First-principles data

| crystal | space group | case | method | remark | result | measured |
|---|---|---|---|---|---|---|
| BaP3 | C2/m | at 300 K | r2SCAN | - | lattice thermal conductivity (k_L) 3.1 W m⁻¹ K⁻¹; isotopically pure lattice thermal conductivity 3.1 W m⁻¹ K⁻¹; κ_L at 100 nm grain size 2.0 W m⁻¹ K⁻¹; lattice heat diffusivity 2.1 mm²/s; volumetric specific heat at constant volume 1.50 MJ/(m³ K); heat-capacity-weighted mean anharmonic linewidth relative to frequency (%) 1.5 | - |
| m-hafnium dioxide | - | titanium in an interstitial position | r2SCAN with HSE06 band edges | - | transition level ε(+4/+3) measured from the VBM 2.27 eV; transition level ε(+4/+3) measured down from the CBM 3.41 eV; transition level ε(+3/+2) measured from the VBM 3.10 eV; transition level ε(+3/+2) measured down from the CBM 2.58 eV; transition level ε(0/-1) measured from the VBM 4.95 eV; transition level ε(0/-1) measured down from the CBM 0.74 eV | - |
| Nb2O8TiV | Immm, orthorhombic | - | PBEsol+SOC | - | net magnetic moment μ 0.22 μB/atom | - |
| Ca3CrN4 | Pmn21, orthorhombic | - | r2SCAN | - | principal component of the electric field gradient at the chromium site 3.59 ×10²¹ V/m²; asymmetry parameter η of the Cr EFG tensor 0.50; size of the Cr NMR quadrupolar coupling C_Q 13.0 MHz; highest-frequency Cr NQR line 6.78 MHz | - |
| Ga3Ge2RuZr3 | P-62m, hexagonal | - | r2SCAN | - | number of 4p electrons per gallium atom in filled states 2.2; occupied Ga 4p band center relative to the Fermi level -4.23 eV; number of 4s electrons per germanium atom in filled states 1.2; occupied Ge 4s band center relative to the Fermi level -9.86 eV; number of 4p electrons per germanium atom in filled states 2.9; occupied Ge 4p band center relative to the Fermi level -3.98 eV | - |
| Pd2Si4Y3 | C2/m, monoclinic | - | r2SCAN | - | abs. cross section per particle volume (small sphere in water, 400–700 nm) 20 μm²/μm³; abs. cross section per particle volume (small sphere in water, 700–1350 nm) 6.4 μm²/μm³ | - |
| ScCmGe2O7 | C2, monoclinic | - | r2SCAN | - | E_form -2.72 eV atom⁻¹ | - |
| AgH4NTe4W | I-4, tetragonal | - | rev-vdW-DF2 | - | electron band mass 2.72 m_0 | - |
| body-centered cubic Mo (110)/M-LiTa3O8 (110) Schottky contact | - | - | r2SCAN+rVV10 with HSE06 band edges | this method failed a lab check: a barrier's change between two metals on one substrate | n-type SBH 0.668 eV; p-type SBH 4.24 eV | - |
| cubic perovskite BaMoO3 | - | +3.6% biaxial strain parallel to (001) | PET-MAD-S 1.6 (machine-learned potential) | - | frequency of the lowest Γ-point optical mode (negative values denote imaginary frequencies) 126.5 1/cm | - |
| SmCuSn | P63mc | holes | r2SCAN + spin-orbit coupling | The undoped crystal's own electrons and holes change the coefficient by 10 μV/K or more up to 10²⁰ per cm³ at 300 K, up to 10²⁰ at 600 K and up to 10²¹ at 900 K, and the second set's often at heavier doping and lower temperature too. Those values, of which some even have their sign reversed, hang on the overlap, and on giving electrons and holes the same relaxation time. r2SCAN can close a real gap. In the DFT code and without spin-orbit coupling, HSE06 gives these bands no gap | 300 K Seebeck coefficient when doped to 1e+18 carriers per cubic centimeter -18 uV/K; 300 K Seebeck coefficient when doped to 1e+19 carriers per cubic centimeter -18 uV/K; 300 K Seebeck coefficient when doped to 1e+20 carriers per cubic centimeter -17 uV/K; 300 K Seebeck coefficient when doped to 1e+21 carriers per cubic centimeter 3 uV/K | - |
| Au6ScZr | P4/mmm, tetragonal | - | PET-OMat-S (machine-learned potential) | - | elastic modulus C44 5.89 GPa; polycrystalline Poisson's ratio ν (Hill average) 0.451; longitudinal wave speed c_L in a polycrystal 2.931 km s⁻¹; transverse acoustic velocity v_T in polycrystalline form 0.875 km s⁻¹; θ_D from the mean sound velocity 111.5 K | - |
| La2NiPt0.5Ti0.5O6 | P21/c, monoclinic | randomly mixed alloy | r2SCAN+U | - | E_form -2.86 eV atom⁻¹ | - |
| Ce8TaS17 | C2/m | - | r2SCAN | - | NN Ta–S separation 2.39 Å; NN Ce–S separation 2.77 Å | - |
| BaCaLa2Te4 | P2/m | - | r2SCAN+rVV10 | - | bulk modulus B_0 47 GPa | - |
| VCo2Ni | P4/mmm | - | r2SCAN | - | modulus of rigidity (G) 131 GPa; Young modulus 324 GPa; Poisson ratio 0.24; calculated density 8.68 g/cc; universal anisotropy index (5G_V/G_R + K_V/K_R − 6) 0.85 | - |
| AgO4P | C2/c, monoclinic | - | r2SCAN shifted to the HSE06 gap | - | refractive index for 589 nm light polarised parallel to the b-axis 2.32; index of refraction at 39° to the a-axis for a wavelength of 589 nm 2.48; refractive index (589 nm, 32° from c) 2.73 | - |
| BiLaS5Sn | Pmc21, orthorhombic | - | r2SCAN+rVV10 | - | cell volume per atom 22.5 Å^3/atom | - |
| Sn2TeSe | P21 | - | r2SCAN+rVV10 | - | calculated density 6.17 g/cc; energy relative to the most stable decomposition products 18 meV per atom; cohesive energy per atom 3.40 eV atom⁻¹ | - |
| Cd2GeP4Si | I-4, tetragonal | - | r2SCAN | - | square root of the c-axis mean-square displacement (MSD) of Cd at 298 K 0.115 Å; rms thermal displacement of Cd atoms normal to the c axis at 298 K 0.107 Å; square root of the c-axis mean-square displacement (MSD) of Ge at 298 K 0.083 Å; rms thermal displacement of Ge atoms normal to the c axis at 298 K 0.084 Å; square root of the c-axis mean-square displacement (MSD) of Si at 298 K 0.082 Å; rms thermal displacement of Si atoms normal to the c axis at 298 K 0.083 Å | - |
| germanium oxide | Cc, monoclinic | - | r2SCAN | - | ΔE_hull 90 meV per atom; cohesive energy per atom 4.92 eV atom⁻¹; calculated density 3.59 g/cc | GeO2 (amorphous): density 3.604 g/cm³; GeO2 (phase not stated): cohesive energy 5.01 eV per atom (heats of formation) |
| Cu2ZnSnS4 | Pmn21 | - | PET-OMat-S+D3(BJ) (machine-learned potential) | - | E_form -0.52 eV atom⁻¹ | Cu2ZnSnS4 (I-4): formation enthalpy -467.6 kJ/mol |
| V5GaB2 | I4/mcm | - | r2SCAN | - | reflectance at 450 nm 52 %; reflectance at 550 nm 51 %; reflectance at 633 nm 53 %; reflectance at 650 nm 53 % | - |
| Li2CaThTe4 | P2/m | - | r2SCAN+rVV10 | - | E_form -1.44 eV atom⁻¹ | - |